Calculated properties

Calculations on Mg$_2$Ir$_2$Ge (Immm) with GGA-PBEsol yield an average volume per atom of 16.9 Å³/atom.
Calculations on Ag$_3$PuCl$_6$ (R$\bar{3}$) with r2SCAN+rVV10 yield an electron mass m* in the basal (ab) plane of 34 mₑ and a m$_e$*[001] of 24 mₑ.
With r²SCAN, we obtain for VSbO$_5$ (C2/c) (remark: without LO-TO splitting) a maximum zone-center phonon frequency (no LO-TO splitting) of 960 cm^-1.
With r2SCAN+U+rVV10, we obtain for KHgCoCl$_5$ (C2/c) a Bader volume averaged over K sites of 21.4 Å^3, a Bader volume averaged over Hg sites of 20.3 Å^3, a Bader volume averaged over Co sites of 13.0 Å^3 and a Bader volume averaged over Cl sites of 31.8 Å^3.
Calculations on WC-type ZrTe with SevenNet-0 (machine-learned potential) yield an average volume per atom of 24.3 Å³/atom. In experiments on it, the volume is 23.68 Å³/atom (diffraction).
Calculations on $\mathrm{Li_{Sr}}$ in Sr$_2$NdTaO$_6$ (P2$_1$/c) with r2SCAN with HSE06 band edges (remark: 4f levels left out) yield a (0/-1) defect level above the top of the valence band of 1.05 eV and a (0/-1) defect level below the bottom of the conduction band of 4.22 eV.
Calculations on Ca$_5$MgS$_6$ (C2/m) (temp. 600 K) with r²SCAN yield a phonon frequency at which cumulative κ$_{lat}$ reaches 50% of the total of 82 cm^-1 and a phonon frequency at which cumulative κ$_{lat}$ reaches 90% of the total of 210 cm^-1.
With r2SCAN with HSE06 band edges, we obtain for 3C-SiC (001) contacted by α-FeSi$_2$ (remark: this method failed its lab check) a Schottky barrier height for electrons of 0.81 eV and a Schottky barrier height for holes of 1.41 eV.
With r²SCAN, we obtain for ScMg$_4$Zr (Pmmm) a d$_{NN}$(Mg–Mg) of 2.87 Å, a d$_{NN}$(Sc–Sc) of 3.13 Å and a d$_{NN}$(Zr–Zr) of 3.13 Å.
With r²SCAN, we obtain for Rb3CeAc3O8 (R-3m) a formation energy relative to the convex hull of 34 meV/atom, a cohesive energy of 5.56 eV per atom, a mass density of 6.07 g cm⁻³ and an E$_{form}$ (SOC) of -2.924 eV per atom.
With r2SCAN+rVV10, we obtain for C$_6$H$_7$N$_3$O$_2$ (P2$_1$/c) a Bader volume averaged over C sites of 9.4 Å^3, a Bader volume averaged over H sites of 4.3 Å^3, a Bader volume averaged over O sites of 16.0 Å^3 and a Bader volume averaged over N sites of 12.7 Å^3.
Calculations on RbK2Pb2F7 (C2/m) with HSE yield a calculated band gap of 5.01 eV.